Computed values

compound; observed; theory; cell length a [Å]; unit-cell edge length c [Å]
stannite Cu2HgSnS4; a = 5.58, c = 10.86 Å (single crystal, 296 K, single-crystal XRD); DFT (PBE); 5.653; 11.06